First-principles data

Ce₂Rb₂Te₅ in Cmce by r²SCAN+rVV10 -> field gradient Vzz (Rb) -2.65 ×10²¹ V/m², field gradient's asymmetry (Rb) 0.85, quadrupole coupling size (Rb) 8.54 MHz, highest NQR line (Rb) 4.75 MHz
FeNi₂O₄ in Imma by DFT (r2SCAN) -> magnetic moment 0.57 μB per atom
AgAsBeO₄ in I4̄ by DFT (r2SCAN) -> volume 12.5 Å³ per atom
B₄Ru₃Sc in Cmcm by DFT (r2SCAN) -> plasma frequency 2.29 eV, rms Fermi velocity 2.53 ×10⁵ m/s, resistivity times mean free path 25.8 ×10⁻¹⁶ Ω m², lowest plasma frequency 1.15 eV, highest plasma frequency 2.95 eV, resistivity times mean free path along best axis 16.6 ×10⁻¹⁶ Ω m²
potassium lutetium double phosphate (K₃Lu(PO₄)₂) in P3̄ by DFT (r2SCAN) -> nearest neighbours (P–O) 1.51 Å, nearest neighbours (Lu–O) 2.18 Å, nearest neighbours (K–O) 2.61 Å
Au₅Sn on ZnO(0001) by DFT (r2SCAN) -> interface energy 0.54 J/m²
Al₇Ni₄Se₂ in R3̄m by DFT (r2SCAN) -> formation energy -0.61 eV per atom
CdCl₃H in P2₁/m by r²SCAN+rVV10 -> hole mass (along b) 0.73 m_e, hole mass (at 12° from the normal to the ab plane) 3.9 m_e, hole mass (at 12° from a) 17 m_e
Nb₄Zn in Fmmm by DFT (r2SCAN) -> electrons per atom (filled shells, Nb 4d) 4.3, band centre from the Fermi level (filled shells, Nb 4d) -1.76 eV, electrons per atom (filled shells, Zn 3d) 9.9, band centre from the Fermi level (filled shells, Zn 3d) -7.34 eV
Al₂BaSi₂ in Cmcm by DFT (r2SCAN) -> nearest neighbours (Si–Si) 2.40 Å, nearest neighbours (Al–Si) 2.54 Å, nearest neighbours (Ba–Si) 3.31 Å
CdCl₅CuTl₂ in Cmc2₁ by r²SCAN+rVV10 -> calculated band gap 1.75 eV
Ag₂C₂O₆Zn in R3̄ by r²SCAN shifted to the HSE06 gap -> refractive index at 589 nm (across c) 1.95, refractive index at 589 nm (along c) 1.74
amorphous zinc gallium indium oxide (Zn₀.₆₃Ga₀.₂In₀.₁₇O₁.₁₈₅) by r²SCAN with HSE06's shift (remark: a learned potential made the glass) -> refractive index at 633 nm 2.061
MgScIrPt in P4mm, Zn substituting for Mg, 1 in 8 by hybrid DFT (HSE06) -> density of states within about 0.4 eV of the Fermi level 0.184 states/eV per atom
Hf₂IrMo in P4/mmm by DFT (r2SCAN) -> resistivity times mean free path along worst axis 13.2 ×10⁻¹⁶ Ω m²
Cl₂CoH₂MgO₂ in P3m1 by r²SCAN+U+rVV10 -> effective density of valence states at 300 K 1.7e+20 per cm³, distance to the next valence band of its spin 0.00 eV, distance to the valence top of the other spin 0.27 eV
TiTaB in Cmcm by DFT (r2SCAN) -> plasma frequency 5.40 eV, rms Fermi velocity 3.98 ×10⁵ m/s, resistivity times mean free path 7.25 ×10⁻¹⁶ Ω m², lowest plasma frequency 3.39 eV, highest plasma frequency 7.04 eV, resistivity times mean free path along best axis 4.41 ×10⁻¹⁶ Ω m²
K2NpPuSe4 in P2/m by r²SCAN+rVV10 -> effective density of valence states at 300 K 3.2e+19 per cm³, distance to the next valence band of its spin 0.31 eV, distance to the valence top of the other spin 1.75 eV
Li₃NpSe₆Sn₂ in C2/m by DFT (r2SCAN) -> magnetic moment 0.00 μB per atom
SbSe₄Te in P2/m by vdW-DF-cx -> magnetic moment 0.00 μB per atom
tin tetrafluoride (SnF₄) in Ccce by r²SCAN+rVV10 -> electrons per atom (filled shells, Sn 5s) 0.6, band centre from the valence band top (filled shells, Sn 5s) -5.84 eV, electrons per atom (filled shells, Sn 5p) 0.7, band centre from the valence band top (filled shells, Sn 5p) -3.50 eV, electrons per atom (filled shells, F 2p) 5.6, band centre from the valence band top (filled shells, F 2p) -1.68 eV
fluorite cadmium(II) fluoride in Fm3̄m, uniaxial strain ∥ [111]: -1.5% by PBEsol+D3 -> volume 12.9 Å³ per atom; vs experimental value: unstrained CdF2 (Fm-3m): volume 13.03 Å³/atom (diffraction)
Sr2Nb2O7 in Cmc21 by hybrid DFT (HSE06) -> electronic permittivity 4.07, lowest optical vibration at Γ 49 cm⁻¹, highest vibration at Γ, with the longitudinal shift 889 cm⁻¹
SeTe₂ in P6₃mc, n-type conduction by r²SCAN with spin–orbit coupling (remark: The undoped crystal's own electrons and holes change the coefficient by 10 μV/K or more up to 10¹⁹ per cm³ at 600 K and up to 10²⁰ at 900 K, and the second set's often at heavier doping and lower temperature too. Those values hang on the gap, and on giving electrons and holes the same relaxation time. r2SCAN usually makes a gap too narrow. HSE06 gives these bands a gap of 0.41 eV) -> Seebeck coefficient at 300 K (doping 1e+18 per cm³) -301 μV/K, Seebeck coefficient at 300 K (doping 1e+19 per cm³) -132 μV/K, Seebeck coefficient at 300 K (doping 1e+20 per cm³) -85 μV/K, Seebeck coefficient at 300 K (doping 1e+21 per cm³) -26 μV/K